Ni6VGe (space group P4/mmm, No. 123) was studied in r2SCAN, where its energy above the ground-state hull equals 12 meV per atom, its crystal binding energy relative to isolated atoms equals 4.78 eV per atom, its DOS(EF) equals 0.65 per eV per atom, its Sommerfeld constant without mass enhancement equals 12.16 mJ/(mol K²) and its density equals 9.02 g/cm^3.

Within r2SCAN, Al4NiLa (space group Cmcm, No. 63) is found to have an energy above the ground-state hull of 33 meV per atom, a crystal binding energy relative to isolated atoms of 4.38 eV per atom, a DOS(EF) of 0.33 per eV per atom, a Sommerfeld constant without mass enhancement of 4.68 mJ/(mol K²) and a density of 4.61 g/cm^3.

Within PBEsol+DMFT, a (100) slab of CoMn (space group Pmma, No. 51) (9.7 Å film) is found to have a γ of 14.010 mJ/(mol K²).

non-crystalline Ge-Ba-Si-O (cation ratio Ge:Ba:Si = 39:37:24) was studied in r2SCAN+rVV10 (remark: a learned potential made the glass), where its vibrational entropy S_vib at 300 K equals 2.66 k_B per atom and its zero-point energy per atom equals 74.0 meV per atom.

Zn3Au2Ni (space group P4/mmm, No. 123) was studied in PBEsol+DMFT, where its γ equals 4.890 mJ/(mol K²).

Within r2SCAN, CoTaP (space group P2_1/m, No. 11) is found to have an energy above the ground-state hull of 40 meV per atom, a crystal binding energy relative to isolated atoms of 6.12 eV per atom, a DOS(EF) of 0.61 per eV per atom, a Sommerfeld constant without mass enhancement of 4.29 mJ/(mol K²), a density of 11.97 g/cm^3 and a heat of formation with spin-orbit effects included of -0.758 eV per atom.

Within r2SCAN, harmonic, at constant volume, SnSc2 (space group P6_3/mmc, No. 194) is found to have an isochoric heat capacity at 298 K from r2SCAN harmonic lattice dynamics of 70.8 J/(mol K).

In4As3Se (space group I-42m, No. 121) was studied in r2SCAN+rVV10, where its energy above the ground-state hull equals 104 meV per atom, its crystal binding energy relative to isolated atoms equals 3.14 eV per atom, its DOS(EF) equals 0.27 per eV per atom, its Sommerfeld constant without mass enhancement equals 5.04 mJ/(mol K²) and its density equals 5.37 g/cm^3.

Zr3VGa2C2 (space group P-3m1) was studied in PBEsol+DMFT, where its γ equals 10.552 mJ/(mol K²).

When RuO2 (P42/mnm) is measured, the band gap is 0 eV (a metal, no gap) and the Sommerfeld coefficient is 5.13 mJ/(mol K²) (from 1.1 to 10 K, from the heat capacity, on a single crystal). rutile-type ruthenium dioxide (double counting: following, bands: pbesol, kelvin: 600) was studied in PBEsol+DMFT at 600 K, paramagnetic, where its paramagnetic DMFT band gap equals 0.0 eV, its DMFT mass enhancement 1/Z equals 1.73, its γ per formula unit (DMFT) equals 14.7 mJ/(mol K²), its max. long-lived local moment mz (DMFT, PM phase) equals 0.70 Bohr magnetons and its largest equal-time local moment ⟨m_z²⟩^(1/2) from dynamical mean-field theory (DMFT) equals 1.68 Bohr magnetons.

Within PBEsol+DMFT, D022 NbPd3 (space group I4/mmm) (+3% biaxial strain in the (110) plane, other dimensions held) is found to have a γ of 5.924 mJ/(mol K²).

Within r2SCAN, Al2Zn2Sc3 (space group C2/m, No. 12) is found to have an energy above the ground-state hull of 68 meV per atom, a crystal binding energy relative to isolated atoms of 3.57 eV per atom, a DOS(EF) of 0.39 per eV per atom, a Sommerfeld constant without mass enhancement of 6.51 mJ/(mol K²) and a density of 4.15 g/cm^3.

Sc2ZrNiIr2Al3 (space group Amm2) was studied in r2SCAN, where its energy above the ground-state hull equals 60 meV per atom, its crystal binding energy relative to isolated atoms equals 5.71 eV per atom, its DOS(EF) equals 0.68 per eV per atom, its Sommerfeld constant without mass enhancement equals 14.31 mJ/(mol K²), its density equals 7.84 g/cm^3 and its heat of formation with spin-orbit effects included equals -0.882 eV per atom.

Within r2SCAN, Sc4GeC2Bi (space group P-6m2) is found to have an energy above the ground-state hull of 10 meV per atom, a crystal binding energy relative to isolated atoms of 5.46 eV per atom, a DOS(EF) of 0.33 per eV per atom, a Sommerfeld constant without mass enhancement of 6.24 mJ/(mol K²), a density of 5.68 g/cm^3 and a heat of formation with spin-orbit effects included of -0.760 eV per atom.

Within r2SCAN, CoFe3La2Si4 (space group P-4m2, No. 115) is found to have an energy above the ground-state hull of 38 meV per atom, a crystal binding energy relative to isolated atoms of 5.04 eV per atom, a DOS(EF) of 0.50 per eV per atom, a Sommerfeld constant without mass enhancement of 11.8 mJ/(mol K²) and a density of 6.07 g/cm^3.

Within r2SCAN, LiCs2AsO4 (space group Cmc2_1, No. 36) is found to have a vibrational entropy at 50 K of 38.4 J/(mol K), a vibrational entropy at 100 K of 91.2 J/(mol K), a vibrational entropy at 200 K of 169.6 J/(mol K), a vibrational entropy at 298 K of 228.8 J/(mol K), a vibrational entropy at 600 K of 350.4 J/(mol K) and a vibrational entropy at 1000 K of 448.0 J/(mol K).

Within r2SCAN, α-zinc metaphosphate (ZnP2O6) is found to have a CV at 50 K of 19.8 J/(mol K), a CV at 100 K of 55.8 J/(mol K), a CV at 200 K of 108.9 J/(mol K), a CV at 298 K of 142.2 J/(mol K), a CV at 600 K of 190.8 J/(mol K) and a CV at 1000 K of 210.6 J/(mol K).

amorphous Al58Zr35Hf7 oxide was studied in r2SCAN+rVV10 (remark: a learned potential made the glass), where its vibrational entropy S_vib at 300 K equals 1.88 k_B per atom and its zero-point energy per atom equals 80.6 meV per atom.

Within r2SCAN, Sr6CdSn(BO3)6 (space group R-3) is found to have a vibrational entropy at 50 K of 48 J/(mol K), a vibrational entropy at 100 K of 173 J/(mol K), a vibrational entropy at 200 K of 419 J/(mol K), a vibrational entropy at 298 K of 618 J/(mol K), a vibrational entropy at 600 K of 1053 J/(mol K) and a vibrational entropy at 1000 K of 1424 J/(mol K).

Within PBEsol+DMFT, Pd3Sb (space group Pm-3m, No. 221) is found to have a γ of 9.020 mJ/(mol K²).

ZrSi2O6 (space group C2/c, No. 15) was studied in r2SCAN, harmonic, at constant volume, where its isochoric heat capacity at 298 K from r2SCAN harmonic lattice dynamics equals 144.0 J/(mol K).

Ag5F8 (space group C2/m, No. 12) was studied in r2SCAN, where its energy above the ground-state hull equals 55 meV per atom, its crystal binding energy relative to isolated atoms equals 2.87 eV per atom, its DOS(EF) equals 0.23 per eV per atom, its Sommerfeld constant without mass enhancement equals 7.0 mJ/(mol K²) and its density equals 5.73 g/cm^3.

NbGe (space group Pnma, No. 62) was studied in r2SCAN, harmonic, where its upper-to-lower edge frequency ratio of the lowest phonon band gap (r2SCAN, 1 if no gap) equals 1.04, its r2SCAN zero-point vibrational energy equals 29.5 meV per atom and its lattice vibrational entropy (r2SCAN, T = 298 K) equals 68.0 J/(mol K).

RhCrHf2 (space group P4/mmm, No. 123) was studied in PBEsol+DMFT, where its γ equals 11.816 mJ/(mol K²).